Computed values

| Compound | Symmetry | Case | experiment | Method | Result |
|---|---|---|---|---|---|
| ordered Cs0.5Na0.5YSe2 | P-6m2, hexagonal | - | - | PET-OMAD-S (machine-learned potential) | lowest optical phonon at the zone centre (negative if imaginary) 31.90 cm⁻¹; mean lattice thermal conductivity at 300 K 2.049 W/(m K); lattice thermal conductivity across the c axis at 300 K 2.819 W/(m K); lattice thermal conductivity along the c axis at 300 K 0.507 W/(m K); mean lattice thermal conductivity at 300 K with a single isotope of each element 2.061 W/(m K) |
| ScV2MoC3H | R3m | - | - | DFT-r2SCAN | shear modulus 145 GPa; Young's modulus 365 GPa |
| Ge3Si11 | R3m, rhombohedral | +0.8% uniaxial strain along [1-100] | - | PET-OMat-S (machine-learned potential) | energy relative to the unstrained cell 0.600 meV/atom; uniaxial stress, positive in tension 1.161 GPa |
| urea phase I (CH4N2O) | - | - | volume 9.11 Å³/atom (293 K, diffraction) | CHGNet 0.3.0+D3(BJ) (machine-learned potential) | volume 9 Å³/atom |